{"compound": "hedenbergite (CaFeO6Si2)", "method": "r²SCAN+U", "C44 [GPa]": 67.8, "C55 [GPa]": 44.9, "C66 [GPa]": 26.0, "C15 [GPa]": 18.1, "C25 [GPa]": 13.6, "C35 [GPa]": 27.6}
{"compound": "IrNi5", "space_group": "P-62m, no. 189", "method": "r2SCAN", "imaginary part of the dielectric constant due to interband transitions at 3 eV": 15, "imaginary part of the dielectric constant due to interband transitions at 5 eV": 5.1}
{"compound": "RhPt8", "space_group": "I4/mmm", "method": "r2SCAN", "bulk modulus B0 [GPa]": 256}
{"compound": "Y5As4P", "space_group": "I4/m", "method": "r2SCAN", "energy below which phonons contribute half of the electrical resistivity at 77 K [meV]": 22}
{"compound": "WNi2Zn", "space_group": "P4/mmm", "method": "r2SCAN", "volume [Å³/atom]": 12.3}
{"compound": "Be13Ca", "space_group": "Fm-3c, no. 226", "system": "(111) facet, outermost layer a half layer of Ca, subsurface 3 Be", "method": "r2SCAN", "surface energy γ [J/m2]": 2.42}
{"compound": "CaSc2Se4", "space_group": "P2/m, no. 10", "method": "r²SCAN+rVV10", "lattice thermal conductivity along the most conductive direction at 300 K (BTE, r2SCAN) [W m-1 K-1]": 7.75}
{"compound": "BrH3S", "space_group": "R3m, no. 160", "system": "-3% strain applied along the [1-100] axis", "method": "PBEsol+D4", "lowest ω_opt(Γ) (< 0 if imaginary) [cm-1]": 124.4}
{"compound": "Li4Sr2CaGe2N6", "space_group": "Cm", "method": "HSE06", "calculated E_gap [eV]": 3.63}
{"compound": "CuKTe", "space_group": "P6_3/mmc, no. 194", "lab value": "volume 28.57 Å³/atom (diffraction)", "method": "r²SCAN+rVV10", "volume [Å³/atom]": 27.9}
{"compound": "BeCdSe4Zn2", "space_group": "R3m, no. 160", "method": "MACE-MPA-0 (machine-learned potential)", "polycrystalline shear modulus in the Voigt-Reuss-Hill approximation [GPa]": 22.42, "E_VRH [GPa]": 59.40, "elastic modulus C11 [GPa]": 90.32, "elastic modulus C12 [GPa]": 41.29, "elastic modulus C13 [GPa]": 32.86, "elastic modulus C33 [GPa]": 114.5}
{"compound": "Pt2RhZn5", "space_group": "I4/mmm, no. 139", "method": "r2SCAN", "volume [Å³/atom]": 13.9}
{"compound": "HfNiPtZn", "space_group": "I-4m2, no. 119", "method": "mBEEF", "average DOS within approximately ±0.2 eV of the Fermi level [states/eV per atom]": 0.349, "average vF [10⁵ m/s]": 2.693}
{"compound": "Cu2F8RbSn", "space_group": "P-1, no. 2", "method": "r²SCAN+U", "total magnetic moment per atom [Bohr magnetons per atom]": 0.08}
{"compound": "Hf2Pt3Zn2", "space_group": "C2/m, no. 12", "method": "r2SCAN", "average interband ε₂ between 800 and 2500 nm": 37}
{"compound": "KNaV2Mo2O12", "space_group": "P1", "method": "r²SCAN+rVV10", "modulus of elasticity in shear [GPa]": 31, "Young's modulus (Y) [GPa]": 80}